Calculated properties

Formula, Space group, System, Method, Remark, Result, measured
KGaSb, "Pmmn, No. 59", -, r2SCAN+rVV10, -, energy above hull 50 meV/atom; cohesive energy 2.65 eV/atom; states at Fermi level 0.19 per eV per atom; unenhanced Sommerfeld coefficient 1.35 mJ/(mol K²); density 4.10 g/cm³; formation energy with spin-orbit coupling -0.404 eV/atom, -
RbCoCrTe3, "P21/m, No. 11", -, r2SCAN+rVV10, -, energy above hull 40 meV/atom; cohesive energy 3.38 eV/atom; states at Fermi level 0.27 per eV per atom; unenhanced Sommerfeld coefficient 3.84 mJ/(mol K²); density 5.47 g/cm³; formation energy with spin-orbit coupling -0.533 eV/atom, -
Pd2AgAl, P4/mmm, -, r2SCAN meta-GGA, -, lowest optical phonon at the zone centre (negative if imaginary) 103.7 cm⁻¹; mean linear thermal expansion coefficient at 300 K 12.80 10⁻⁶/K; mean Grüneisen parameter at 300 K 2.184; heat capacity at constant pressure at 300 K 96.80 J/(mol K); entropy at 298.15 K 137.32 J/(mol K), -
amorphous Sn47Zn40In13 oxide, -, -, r2SCAN+rVV10, a learned potential made the glass, vibrational entropy at 300 K 2.57 k_B per atom; zero-point energy 63.8 meV/atom, -
KZr4S8, "R-3m, No. 166", -, r2SCAN+rVV10, -, energy above hull 5 meV/atom; cohesive energy 5.63 eV/atom; states at Fermi level 0.37 per eV per atom; unenhanced Sommerfeld coefficient 11.4 mJ/(mol K²); density 3.10 g/cm³, -
Mg2TiAu3 (101), "P4/mmm, No. 123", 12.1 Å film, PBEsol+DMFT, -, electronic heat capacity coefficient γ 18.498 mJ/(mol K²), -
Ti5C2N3, Immm, -, PBEsol+DMFT, -, electronic heat capacity coefficient γ 9.57 mJ/(mol K²), -
YHfRuAg, "P4mm, No. 99", -, PBEsol+DMFT, -, electronic heat capacity coefficient γ 7.124 mJ/(mol K²), -
Y2CuSi2, "C2/m, No. 12", -, r2SCAN meta-GGA, -, energy above hull 44 meV/atom; cohesive energy 5.05 eV/atom; states at Fermi level 0.41 per eV per atom; unenhanced Sommerfeld coefficient 4.80 mJ/(mol K²); density 5.10 g/cm³, -
RhPtGa2, "P4/mmm, No. 123", -, r2SCAN meta-GGA, -, energy above hull 91 meV/atom; cohesive energy 4.83 eV/atom; states at Fermi level 0.30 per eV per atom; unenhanced Sommerfeld coefficient 2.84 mJ/(mol K²); density 12.81 g/cm³; formation energy with spin-orbit coupling -0.609 eV/atom, -
W2RuPt, "I4/mmm, No. 139", -, PBEsol+DMFT, -, electronic heat capacity coefficient γ 4.484 mJ/(mol K²), -
EuPtIn4, "Cmcm, No. 63", -, r2SCAN meta-GGA, -, energy above hull 0.0 meV/atom; cohesive energy 3.55 eV/atom; states at Fermi level 0.39 per eV per atom; unenhanced Sommerfeld coefficient 5.46 mJ/(mol K²); density 9.33 g/cm³; formation energy with spin-orbit coupling -0.637 eV/atom, -
Pt2Ga3, "P-3m1, No. 164", -, r2SCAN meta-GGA, -, isochoric heat capacity (50 K) 51.5 J/(mol K); isochoric heat capacity (100 K) 92.0 J/(mol K); isochoric heat capacity (200 K) 114.5 J/(mol K); isochoric heat capacity (298 K) 120.0 J/(mol K); isochoric heat capacity (600 K) 123.5 J/(mol K); isochoric heat capacity (1000 K) 124.5 J/(mol K), -
ZnMnF6, "P-31c, No. 163", -, r2SCAN+U, -, isochoric heat capacity (50 K) 24.8 J/(mol K); isochoric heat capacity (100 K) 70.4 J/(mol K); isochoric heat capacity (200 K) 131.2 J/(mol K); isochoric heat capacity (298 K) 160.8 J/(mol K); isochoric heat capacity (600 K) 188.0 J/(mol K); isochoric heat capacity (1000 K) 195.2 J/(mol K), -
Rh3Te2, Ibam, -, r2SCAN meta-GGA, -, energy above hull 32 meV/atom; cohesive energy 4.46 eV/atom; states at Fermi level 0.67 per eV per atom; unenhanced Sommerfeld coefficient 7.85 mJ/(mol K²); density 10.22 g/cm³; formation energy with spin-orbit coupling -0.271 eV/atom, -
Dy2Ni3B6, Cmmm, -, r2SCAN meta-GGA, -, energy above hull 4 meV/atom; states at Fermi level 0.32 per eV per atom; unenhanced Sommerfeld coefficient 8.2 mJ/(mol K²); density 8.20 g/cm³; net moment without 4f moments 0.55 μB per formula unit, -
Ba2TlIn, "Amm2, No. 38", -, r2SCAN meta-GGA, -, energy above hull 3 meV/atom; cohesive energy 2.69 eV/atom; states at Fermi level 0.26 per eV per atom; unenhanced Sommerfeld coefficient 2.48 mJ/(mol K²); density 6.67 g/cm³; formation energy with spin-orbit coupling -0.576 eV/atom, -
LiCl·H2O, "Cmcm, No. 63", -, r2SCAN meta-GGA, -, vibrational entropy (50 K) 7.0 J/(mol K); vibrational entropy (100 K) 27.0 J/(mol K); vibrational entropy (200 K) 64.5 J/(mol K); vibrational entropy (298 K) 94.0 J/(mol K); vibrational entropy (600 K) 156.0 J/(mol K); vibrational entropy (1000 K) 208.0 J/(mol K), LiCl(H2O) (phase not stated): standard entropy 24.8 cal/(mol K) (298 K)
RuIr3O8, "Immm, No. 71", -, r2SCAN meta-GGA, -, volume at 300 K 10.65 Å³/atom; density at 300 K 10.47 g/cm³; static bulk modulus 283 GPa; bulk modulus at 0 K 276 GPa; bulk modulus at 300 K 274 GPa; heat capacity at constant pressure at 300 K 212 J/(mol K), -
Au12Zn5Al2, "C2/m, No. 12", -, r2SCAN meta-GGA, -, energy above hull 20 meV/atom; cohesive energy 3.14 eV/atom; states at Fermi level 0.25 per eV per atom; unenhanced Sommerfeld coefficient 11.2 mJ/(mol K²); density 14.23 g/cm³; formation energy with spin-orbit coupling -0.228 eV/atom, -
Pd12Pt5Ag, C2/m, -, r2SCAN meta-GGA, -, energy above hull 15 meV/atom; cohesive energy 4.49 eV/atom; states at Fermi level 1.26 per eV per atom; unenhanced Sommerfeld coefficient 53.6 mJ/(mol K²); density 14.38 g/cm³; formation energy with spin-orbit coupling -0.026 eV/atom, -
Mg3Zn12GeSe16, "I-43m, No. 217", element: Ge, "a learned potential, harmonic, at constant volume, on a structure that the potential relaxed and DFT didn't", -, harmonic heat capacity at 298 K by a learned potential 752 J/(mol K), -
LiFeAs (lithium iron arsenide), "P4/nmm, No. 129", -, r2SCAN meta-GGA, -, energy above hull 0.0 meV/atom; cohesive energy 3.53 eV/atom; states at Fermi level 0.08 per eV per atom; unenhanced Sommerfeld coefficient 0.54 mJ/(mol K²); density 4.84 g/cm³, "Sommerfeld coefficient 9.99 mJ/(mol K²) (above the critical temperature, by relaxation calorimetry, on a single crystal)"
TiAg2In, P2/m, on the lattice of ZrAg2In, PBEsol+DMFT, -, electronic heat capacity coefficient γ 10.004 mJ/(mol K²), -